Calculations on triclinic Nb₂SiTe₄ in No. 2 with r2SCAN+rVV10 yield an elastic constant (C24) of 2.2 GPa, an elastic constant (C25) of 1.3 GPa, an elastic constant (C26) of 0.5 GPa, an elastic constant (C34) of 26.8 GPa, an elastic constant (C35) of -1.8 GPa and an elastic constant (C36) of 2.2 GPa.
With r2SCAN+rVV10, we obtain for rhombohedral Zn₃SnSb₃ (zinc tin antimonide) in No. 148 a volume of 25.4 Å³/atom.
With r2SCAN+rVV10, we obtain for a (100)-oriented surface of triclinic NbRe₅Te₈ (niobium rhenium telluride) in No. 1 (remark: may be polar) a surface energy of 0.40 J/m2.
Calculations on orthorhombic CaN₂H₆Cl₂ in No. 74 with r2SCAN+rVV10 yield a quadrupole coupling size (N) of 3.49 MHz, a highest NQR line (N) of 2.62 MHz, a field gradient Vzz (Cl) of -2.18 ×10²¹ V/m², a field gradient's asymmetry (Cl) of 0.32, a quadrupole coupling size (Cl) of 4.30 MHz and a highest NQR line (Cl) of 2.19 MHz.
Calculations on Zr4Ag4AlGa3 in Imm2 with r²SCAN yield a density of states within about 0.4 eV of the Fermi level of 0.583 states/eV per atom and a highest zone-centre vibration of the computed cell of 317.7 cm⁻¹.
With r2SCAN+rVV10, we obtain for triclinic C₁₅H₁₅O₂RuS in No. 2 a nearest neighbours (H–C) of 1.08 Å, a nearest neighbours (C–O) of 1.16 Å, a nearest neighbours (C–C) of 1.37 Å, a nearest neighbours (C–S) of 1.71 Å and a nearest neighbours (Ru–C) of 1.85 Å.
Calculations on orthorhombic La₃Ag₄Zn₄ intermetallic in No. 71 with r²SCAN yield a resistivity times mean free path along worst axis of 22.9 ×10⁻¹⁶ Ω m² and a spin polarisation of current of -4 %.
With MACE-MPA-0 (machine-learned potential), we obtain for tetragonal Mg₂Mn₂Ti intermetallic in No. 139 a lowest optical phonon at the zone centre (negative if imaginary) of 110.3 cm⁻¹.
Calculations on tetragonal GaAlRh₂Fe₂Ti₂ in No. 115 with PBEsol yield a lowest optical phonon at the zone centre (negative if imaginary) of 148.8 cm⁻¹.
Calculations on Ca2HfPt4Ge3 in P-4m2 with r²SCAN yield a states at Fermi level with spin-orbit coupling of 0.54 per eV per atom.
With r2SCAN+rVV10, we obtain for RbKSeS in P3m1 an energy above hull of 19 meV/atom, a cohesive energy of 2.98 eV/atom and a density of 2.89 g/cm³.
With r²SCAN, we obtain for a (112)-oriented surface of tetragonal Mn₃Co₃Ga₂ intermetallic in No. 115 a work function of 4.67 eV.
With r²SCAN, we obtain for ScMn2 in Cmcm a bulk modulus of 66 GPa.
With r²SCAN, we obtain for triclinic Dy₂ZnS₂O₁₄Te₂ in No. 2 a vibrational free energy (50 K) of 78 meV/atom, a vibrational free energy (100 K) of 76 meV/atom, a vibrational free energy (200 K) of 66 meV/atom, a vibrational free energy (298 K) of 48 meV/atom, a vibrational free energy (600 K) of -39 meV/atom and a vibrational free energy (1000 K) of -208 meV/atom.
Calculations on InPS4 in I222 with rev-vdW-DF2 yield a volume of 25.5 Å³/atom. Experimentally, InPS4 (I-4) has a volume of 23.87 Å³/atom (diffraction).
With r2SCAN shifted to the HSE06 gap + spin-orbit coupling, we obtain for Ba3Bi2O6 in I4/mmm a computed onset above band gap of 0.29 eV, an onset of direct absorption at 10 per μm of 2.58 eV, a direct absorption at 589 nm of 4.7 per μm and an efficiency of an ideal solar cell 0.5 μm thick by direct absorption of 23.8 %.